Cr₄AlB₆ MAB phase; r2SCAN meta-GGA; mean atoms-in-molecules (AIM) basin volume for Cr: 9.4 Å³; mean atoms-in-molecules (AIM) basin volume for Al: 7.1 Å³; mean atoms-in-molecules (AIM) basin volume for B: 8.1 Å³
Br6 Li1 Rb2 Rh1(101̄0) slab (space group P3̄m1, No. 164), 18.9 Å thick layer; HSE12s+SOC; theoretical bandgap: 3.24 eV
As2 Ce3 N2 (space group C2/m, No. 12); r2SCAN meta-GGA; energy above the hull (EAH): 19 meV atom⁻¹; E_coh: 5.47 eV/atom; mass per unit volume: 6.80 g/cm³
Ag1 Hg1 I1 Te1 (space group R3m, No. 160); r²SCAN+rVV10; theoretical bandgap: 0.22 eV
sinoite (Si₂N₂O), oxygen on the nitrogen site neighboring an interstitial hydrogen atom (O_N–Hᵢ); r2SCAN meta-GGA (remark: the host may rearrange around O_N–H_i(-2)); metastable ε(-2/-1) − E_v: 4.32 eV
Ru1 Ti3 (space group P4/mmm, No. 123); MACE-MPA-0 (machine-learned potential); volume: 15.8 Å^3/atom
Br3 Cl1 Hg1 Rb2 (space group Immm, No. 71); r²SCAN+rVV10 shifted to the HSE06 gap; static refractive index n(0): 1.86; high-frequency dielectric constant ε_∞: 3.46; real part of the complex refractive index at 589 nm: 1.95; birefringence in the long-wavelength limit: 0.064; birefringence at 589 nm: 0.087; energy at which direct absorption first reaches 1 per micrometre: 3.09 eV
Hf2 N5 Ta1 W2 (space group P3m1, No. 156); MACE-MPA-0 (machine-learned potential); elastic constant C44: 92.61 GPa; Hill-averaged Poisson ratio: 0.312; longitudinal acoustic velocity (polycrystalline average): 5.617 km/s; transverse acoustic velocity v_T in polycrystalline form: 2.936 km/s; θ_D^el: 441.0 K
delafossite AgInO2 (space group R-3m), interstitial In, in equilibrium with the phases into which the crystal would decompose; r²SCAN with HSE06 band edges (remark: further charges may be stable); formation energy for E_F in the middle of the band gap: 3.58 eV
Pt3 Rh1 (space group P4/mmm, No. 123); SCAN+rVV10; electronic density of states near the Fermi level (within about 0.2 eV): 1.607 states/eV per atom; average band velocity magnitude at E_F: 3.771 10⁵ m/s; relative energy E_rel (reference: Pm3̄m structure): 3.78 meV atom⁻¹
Cl3 H9 In1 N3 (space group P1̄, No. 2); HSE06 hybrid DFT; theoretical bandgap: 5.49 eV
C₈H₁₆Br₄S₄Sn (space group Cmcm, No. 63), recoil-free γ-ray resonance absorption by tin-119; r²SCAN+rVV10; Sn isomer shift relative to CaSnO₃ or SnO₂: 1.18 mm/s; Sn quadrupole splitting: -0.45 mm/s; EFG V_zz (Sn): 4.97 ×10²¹ V/m²; asymmetry parameter of the electric field gradient at Sn: 0.79
Co1 Cr1 (space group Pm3̄m, No. 221), with the lattice vectors of CrAl; DFT (PBEsol); magnetic moment per atom: 0.75 μB/atom
Ga7 In1 N8 (space group Cm, No. 8), nitrogen self-interstitial (Nᵢ); r²SCAN with HSE06 band edges; number of unpaired electrons in the +3 charge state: 0.00; number of unpaired electrons in the +2 charge state: 1; number of unpaired electrons in the 0 charge state: 1; number of unpaired electrons in the -1 charge state: 0.00
In (space group Cmcm, No. 63); DFT (PBEsol); volume: 25.8 Å^3/atom [experiment: In (I4/mmm): volume = 26.14 Å³/atom (diffraction)]
Ag1 Cu2 Ir1 (space group P4/mmm, No. 123); HSE06 hybrid DFT; minimum optical phonon frequency ω_min at the Γ point (imaginary modes negative): 24.76 cm^-1
B6 Ba7 In1 O18 (space group R3̄, No. 148); r2SCAN meta-GGA; ρλ along the worst axis: 494 ×10⁻¹⁶ Ω m²; degree of spin polarization of the current: -100 %
Pd1 Rh2 Zn3 Zr3 (space group P6̄2m, No. 189); r2SCAN meta-GGA; EFG V_zz (Zr): 3.83 ×10²¹ V/m²; asymmetry parameter of the electric field gradient at Zr: 0.68; Zr quadrupolar coupling constant C_Q (absolute value): 16.3 MHz; highest Zr NQR frequency: 4.55 MHz; EFG V_zz (Rh): 12.7 ×10²¹ V/m²; asymmetry parameter of the electric field gradient at Rh: 0.00
As4 Ga3 In1 (space group P4̄3m, No. 215), mobile electrons; HSE06+SOC; thermoelectric power at 300 K and a carrier density of 1e+18 cm⁻³: -146 μV/K; thermoelectric power at 300 K and a carrier density of 1e+19 cm⁻³: -44 μV/K
Lu1 S2 Tl1 (space group R3̄m, No. 166); r2SCAN meta-GGA; EFG V_zz (Tl): -8.38 ×10²¹ V/m²; asymmetry parameter of the electric field gradient at Tl: 0.00; EFG V_zz (Lu): 3.58 ×10²¹ V/m²; asymmetry parameter of the electric field gradient at Lu: 0.00; Lu quadrupolar coupling constant C_Q (absolute value): 302 MHz; highest Lu NQR frequency: 64.8 MHz
amorphous S₆₇Se₁₉Ge₁₄; r²SCAN+rVV10 (remark: a learned potential made the glass); mass density ρ_m: 2.730 g/cm³; Young's modulus of elasticity: 10.488 GPa; mean coordination: 2.280; average nearest-neighbor bond length: 2.198 angstrom; formation energy: -0.056 eV/atom
SrGaTaO5 (space group C2/c), +0.75% uniaxial strain along [010]; DFT (PBEsol); volume: 13.7 Å^3/atom
Ge1 Ir1 Sn2 Sr1 (space group I4mm, No. 107); r2SCAN meta-GGA; theoretical E_g^SOC: 0.00 eV
BiCoSbO6 (space group P42nm), at 300 K; r²SCAN+U; a-axis lattice thermal conductivity of a single 100 nm grain: 8.1 W/m-K; intragrain lattice thermal conductivity along b for a grain size of 100 nm: 8.1 W/m-K; grain-interior phonon thermal conductivity parallel to c at 100 nm grain size: 7.0 W/m-K